r²SCAN gives YPd2Ga5 [Immm] a shortest Pd–Ga distance of 2.46 Å and a shortest Y–Pd distance of 3.16 Å.
r²SCAN predicts that Ca2PdRuO6 [No. 12] has a logarithmic volume derivative of the magnetic moment of 1.12 and a bulk modulus of 165 GPa.
DD-r2SCANH with spin-orbit coupling predicts that HgPdO2 [No. 12] has a theoretical bandgap energy of 1.6 eV.
r²SCAN gives TiVMoMn [No. 216] a net magnetic moment μ of 0.4 μ_B/atom.
r2SCAN+U+rVV10 shifted to the HSE06 gap gives TlMnIBr2 [No. 11] an optical absorption edge at 1 μm⁻¹ (direct transitions only) of 4.10 eV, a theoretical absorption onset energy minus bandgap of 0.44 eV, an optical absorption edge at 10 μm⁻¹ (direct transitions only) of 4.29 eV, an α_direct at λ = 589 nm of 0.00 per μm and a theoretical maximum power conversion efficiency of a 0.5 μm thick solar cell from direct absorption of 0.1 %.
r²SCAN gives Zn3Sb4O6F6 [No. 217] (remark: has imaginary modes) a high-frequency relative permittivity of 3.48, an index of refraction of 1.86, an optical anisotropy Δn of 0.000, a normal-incidence reflectance below the band gap of 0.091, an optical polarizability of 29.4 Å³ per formula unit and a maximum polar LO phonon wavenumber of 770 1/cm.
PBEsol gives InGaAl3Sb5 [No. 44] a lowest zone-center optical phonon frequency (negative if imaginary) of 37.81 1/cm.
r²SCAN predicts that Ta6MoPt [No. 139] has an atomic volume of 17 A^3/atom.
HSE06+SOC predicts that ZnS0.375Se0.625/Al0.875Ga0.125P0.6875Sb0.3125 on Ge(110) has a barrier height for holes going from ZnS0.375Se0.625 to Al0.875Ga0.125P0.6875Sb0.3125 of -1.091 eV, a theoretical band gap of ZnS0.375Se0.625 of 2.409 eV and a theoretical band gap of Al0.875Ga0.125P0.6875Sb0.3125 of 1.432 eV.
r²SCAN gives Ca2Pt7Si12 [No. 147] a perceptual lightness L* of 76, an a* coordinate in CIELAB color space of -1, a CIELAB b* of 2 and a chroma C* of 2.
HSE06 predicts that HfSnO4 [No. 65] has a minimum vertical separation between the two lowest conduction bands near the CBM (HSE06, up to 5 eV) of 2.06 eV.
Experimentally, Fe3Ge (P63/mmc) has an ordered moment of 2 μB (hexagonal kagome, Mn3Sn type, for Fe). TASK gives D019 Fe3Ge a density of states within about 0.2 eV of the Fermi energy of 0.501 states/eV per atom, a spin polarization near EF of -34.90 % and a highest spin magnetic moment among all atomic sites of 2.755 Bohr magnetons.
r2SCAN+rVV10 with HSE06 band edges predicts that interstitial O in Au2(SeO3)2(SeO4) [Cmc21] (in equilibrium with the phases into which the crystal would decompose) has a defect formation energy ΔHD,q (q = +1, EF = EV) of -0.17 eV, a defect formation energy ΔHD,q (q = 0, EF = EV) of 2.16 eV, a defect formation energy ΔHD,q (q = -1, EF = EV) of 4.88 eV and a defect formation energy ΔHD,q (q = -2, EF = EV) of 8.16 eV.
MACE-MPA-0 (machine-learned potential) gives ZnIn2SnO6 [R3] (remark: without LO-TO splitting) a highest-frequency Γ mode without LO–TO splitting of 595 1/cm.
r²SCAN predicts that YRuPtSi2 [No. 119] has an Y 4d PDOS at EF (states/eV/Y atom) of 0.61, a Ru 4d PDOS at EF (states/eV/Ru atom) of 0.54, a Pt 5d PDOS at EF (states/eV/Pt atom) of 0.18 and a Si 3p PDOS at EF (states/eV/Si atom) of 0.21.
SCAN gives Sc4AsTeSeS [No. 74] (Imma order with 100% unlike pairs) (remark: doubtful: it includes the strain energy of another functional's geometry) a heat of formation of -1.7 eV/atom.
r2SCAN+rVV10 gives C12H9F6N4P [No. 4] a heat of formation of -0.6 eV/atom.
LAK gives YSc4GaN6 [No. 47] (remark: doubtful: it includes the strain energy of another functional's geometry) a heat of formation of -1.7 eV/atom.
r2SCAN+rVV10 predicts that Mg4MnS5 [No. 82] has a mass density of 2.32 g cm⁻³, an energy relative to competing phases of 57 meV per atom and a cohesive energy per atom of 4.13 eV/atom.
r²SCAN gives AgInSiSe4 [I-4] a powder SHG coefficient of 38.1 pm/V, a d_max for E(2ω) ∥ E(ω) of 52.1 pm/V and a nonlinear optical Miller delta δM of 0.168 pm/V.
r²SCAN gives Zn6SSe2Te3 [No. 6] a static dielectric constant of 10.
r2SCAN+U predicts that Li5Ni4FeO10 [No. 12] has an electron band mass of 2.00 m0.
r²SCAN gives La5Ag4Sn [No. 123] a compression modulus of 54 GPa.
HSE06+SOC predicts that the interface of AlGaAs (12.5% Al) with InGaAs (6.25% In) on a (110) GaAs substrate has a barrier height for electrons going from Al0.125Ga0.875As to In0.0625Ga0.9375As of -0.130 eV, a barrier height for holes going from Al0.125Ga0.875As to In0.0625Ga0.9375As of -0.108 eV, a theoretical band gap of Al0.125Ga0.875As of 1.441 eV and a theoretical band gap of In0.0625Ga0.9375As of 1.203 eV.
r²SCAN predicts that YPt4In6 [I-42m] has a free-carrier plasma frequency of 2.89 eV, an RMS Fermi velocity of 6.30 ×10⁵ m/s, a ρ·λ of 38.0 ×10⁻¹⁶ Ω m², a smallest intraband plasma frequency of 2.58 eV, a maximum Drude plasma frequency of 3.04 eV and a ρ0λ along the best axis of 34.9 ×10⁻¹⁶ Ω m².
r2SCAN+rVV10 predicts that Ca3SbP [Pmma] has an imaginary part of the dielectric constant due to interband transitions at 0.5 eV of 0.18, an imaginary part of the dielectric constant due to interband transitions at 0.75 eV of 0.16, an imaginary part of the dielectric constant due to interband transitions at 1 eV of 0.20, an imaginary part of the dielectric constant due to interband transitions at 1.25 eV of 0.87, an imaginary part of the dielectric constant due to interband transitions at 1.5 eV of 1.8 and an imaginary part of the dielectric constant due to interband transitions at 2 eV of 3.5.
HSE06 predicts that TlSrPS4 [Pnma] has a high-frequency relative permittivity of 4.88, an index of refraction of 2.21, an optical anisotropy Δn of 0.102, a normal-incidence reflectance below the band gap of 0.142 and an optical polarizability of 23.9 Å³ per formula unit.
PBEsol+U predicts that CrW2Se2S4 [No. 160] has a max. longitudinal piezo coefficient e of 0.73 C m⁻², a longitudinal piezoelectric d constant maximised over direction of 6.3 pC/N, a max. shear d coefficient of 9.8 pC/N, an absolute value of the hydrostatic piezoelectric charge coefficient of 1.1 pC/N, a largest longitudinal piezoelectric voltage constant of 16.7 mV m/N and a square of the maximum thickness-mode electromechanical coupling factor of 1.2 %.
r²SCAN predicts that SmAg2Ge2 [No. 139] has an imaginary part of the dielectric constant due to interband transitions at 0.5 eV of 28, an imaginary part of the dielectric constant due to interband transitions at 0.75 eV of 34, an imaginary part of the dielectric constant due to interband transitions at 1 eV of 42, an imaginary part of the dielectric constant due to interband transitions at 1.25 eV of 28, an imaginary part of the dielectric constant due to interband transitions at 1.5 eV of 20 and an imaginary part of the dielectric constant due to interband transitions at 2 eV of 13.
r²SCAN predicts that a LaPd5(10-12) slab [No. 191] has an electron work function of 4.1 eV.
When InPS4 (I-4) is measured, a = 5.6, c = 9.02 Å (structure determination). rVV10 predicts that InPS4 [No. 82] has a lattice constant a of 5.667 Å and a c lattice constant of 9.229 Å.
In experiments on MnNiSb (F-43m), the ordered moment is 3.85 μB (half-Heusler, for Mn, spin moment only, XMCD sum rules) and the ordered moment is 0.19 μB (for Ni, at 15 K, by polarised neutron scattering). vdW-DF-cx gives half-Heusler MnNiSb [No. 216] a local spin moment on Mn of 3.57 Bohr magnetons and a local spin moment on Ni of 0.29 Bohr magnetons.